## YCrSeO6 (space group P-31c)
HSE results
calculated smallest valence-to-conduction band separation at the same k-point: 3.91 eV

## C<sub>15</sub>H<sub>16</sub>N<sub>4</sub>O<sub>2</sub> (space group #9)
r2SCAN+rVV10 results
calculated smallest valence-to-conduction band separation at the same k-point: 3.50 eV

## Bi2 Ge2 Se5 (space group #164)
HSE results
calculated smallest valence-to-conduction band separation at the same k-point: 0.95 eV
calculated band-gap energy (incl. SOC): 0.54 eV

## Cl6 K1 Pb2 Tl1 (space group #146)
HSE results
calculated smallest valence-to-conduction band separation at the same k-point: 4.21 eV
calculated band-gap energy (incl. SOC): 3.00 eV
calculated spin-orbit-corrected direct band-gap energy: 3.03 eV

## Ge1 Sc2 Te4 (space group #12)
GW (G₀W₀@r2SCAN) results
calculated smallest valence-to-conduction band separation at the same k-point: 1.40 eV
quasiparticle renormalization factor Z at the VBM: 0.76
renormalisation factor Z at the conduction-band minimum: 0.73
calculated band-gap energy (incl. SOC): 0.86 eV
calculated spin-orbit-corrected direct band-gap energy: 1.27 eV

## monoclinic GeP (space group C2/m), on the r2SCAN+rVV10 structure
G₀W₀@r2SCAN results
calculated smallest valence-to-conduction band separation at the same k-point: 1.41 eV
expt.: band gap = 0.9 eV

## As4 Ca4 Ti1 (space group #218)
HSE results
calculated smallest valence-to-conduction band separation at the same k-point: 2.06 eV
calculated band-gap energy (incl. SOC): 2.03 eV

## Nb1 O6 Sr2 V1 (space group #87)
HSE results
calculated smallest valence-to-conduction band separation at the same k-point: 1.80 eV